When CsMgPO4 [#14] is calculated with r²SCAN, the elastic constant (C44) is 21.5 GPa, the elastic constant (C55) is 26.6 GPa, the elastic constant (C66) is 11.3 GPa, the elastic constant (C15) is 1.9 GPa, the elastic constant (C25) is 2.8 GPa and the elastic constant (C35) is 1.5 GPa.

We ran GLLB-SC on PbCdSe2 [#166] and found that its hole mass (harmonic mean over directions) is 0.515 m_e.

When Ba2AlTiTe5 [Cmc21] is calculated with r2SCAN+rVV10, the site moments (Ti) is 0.95 μB.

When Ag4BiSb [#216] is calculated with TM, the density of states within about 0.4 eV of the Fermi level is 0.385 states/eV per atom.

We ran r2SCAN+rVV10 on Cs3Rb2TlBr6 [#12] and found that its bulk over shear modulus is 2.48, its longitudinal sound speed is 2.43 km/s, its transverse sound speed is 1.25 km/s, its mean sound speed is 1.40 km/s, its Debye temperature is 119 K and its minimum lattice thermal conductivity is 0.22 W/(m K).

We ran HSE06 on HfIr3 [#221] (+1.5% shear strain between [001] and [110]) and found that its lowest optical phonon at the zone centre (negative if imaginary) is 138.1 cm⁻¹.

When SrMnPdAs2 [#119] is calculated with r²SCAN, the mean Bader basin volume (Sr) is 19.1 Å³, the mean Bader basin volume (Mn) is 13.3 Å³, the mean Bader basin volume (Pd) is 20.4 Å³ and the mean Bader basin volume (As) is 25.5 Å³.

We ran r2SCAN+rVV10 on a (010)-oriented SrIn2Se4 surface [#70] and found that its surface energy is 0.52 J/m².

When MnGa [#166] is calculated with r²SCAN, the rms displacement along one axis at 298 K (Mn) is 0.079 Å and the rms displacement along one axis at 298 K (Ga) is 0.099 Å.

When Yb6Cu22Zn [#225] (pH: 7) is calculated with a Pourbaix diagram (r2SCAN, with tabulated energies of ions and oxides), the driving force to decompose in water at pH 7 and 0 V is 1.06 eV per atom, the share of its atoms other than O and H that dissolve or leave as gas at pH 7 and 0 V is 24 % and the volume of the solids with oxygen that it turns into at pH 7 and 0 V, over its own is 0.0.

We ran r²SCAN on K2TlInCl8 [#82] (at 3 GPa) (remark: without LO-TO splitting) and found that its highest zone-center phonon is 331 cm⁻¹.

We ran HSE06 on BaAg2F4 [#88] and found that its electronic permittivity is 2.68, its refractive index is 1.64, its birefringence is 0.024, its reflectance below the gap is 0.058 and its electronic polarisability is 10.5 Å³ per formula unit.

When Sc5Mg4Au [#123] is calculated with r²SCAN, the plasma frequency is 3.48 eV, the rms Fermi velocity is 3.64 ×10⁵ m/s, the resistivity times mean free path is 16.1 ×10⁻¹⁶ Ω m², the lowest plasma frequency is 3.06 eV, the highest plasma frequency is 3.67 eV and the resistivity times mean free path along best axis is 14.7 ×10⁻¹⁶ Ω m².

We ran PBEsol on HfTe3Se [#40] and found that its formation energy is -0.58 eV per atom.

When Pnma LaScO3(001) on Fd-3m Ge(110), fit 2 is calculated with r2SCAN+rVV10, the work of separation is 1.35 J/m², the shortest distance across is 1.92 Å and the interface dipole is -1.81 eV.

When BaSbO3 [R-3] (-2.25% biaxial strain in the (11-20) plane) is calculated with r²SCAN, the lowest optical phonon at the zone centre (negative if imaginary) is 59.12 cm⁻¹.